Compound & Space group & Functional & Average volume per atom [A^3/atom] & expt. \\
\hline
Pd2LaP2 & I4/mmm & optB86b-vdW & 17.5 & - \\
WRe4N & P3m1 & r2SCAN & 13.3 & - \\
Ca2TlAsTe4 & Cmmm & r2SCAN+rVV10 & 31.1 & - \\
4H-PbI2 & P63mc & r2SCAN+rVV10 & 42.4 & volume = 41.84 Å³/atom (diffraction) \\